* In1 Li3 (space group Fm$\bar{3}$m), in the unit cell of Li$_{3}$Hg: PBEsol calculated bandgap energy 0.00 eV
* PbAl2S4 (space group I-4): HSE06 calculated bandgap energy 3.15 eV
* Al1 Li1 O4 Ti1 (space group P4$_{1}$22): HSE06 calculated bandgap energy 4.73 eV
* T2-MgAl$_{2}$C$_{2}$, under an applied pressure of 2 GPa: GW (G0W0@LDA) calculated bandgap energy 2.44 eV
* Cd1 K1 Li1 Se2 (space group P3m1): G0W0 with spin-orbit coupling calculated bandgap energy 2.65 eV
* K3Rh(OH)6 (space group R-3c): HSE06 calculated bandgap energy 4.22 eV
* Ca1 F7 Hf1 Tl1 (space group Cmcm): r2SCAN0 calculated bandgap energy 7.67 eV
* löllingite (FeAs$_{2}$), uniaxial strain ε = +3% along [100]: GW (G0W0@PBEsol) calculated bandgap energy 0.36 eV [experiment: unstrained FeAs2 (Pnnm): band gap 0.22 eV]
* AlPO4 (space group C2221): HSE06 calculated bandgap energy 7.58 eV [experiment: AlPO4 (phase not stated): optical gap 8.1 eV]
* C1 In1 Mn3 (space group R$\bar{3}$m): PBE calculated bandgap energy 0.00 eV
* O3-type KCrO$_{2}$: HSE06 calculated bandgap energy 4.79 eV
* Ni1 S2 Se3 Ta2 (space group Cmcm): HSE06 calculated bandgap energy 0.00 eV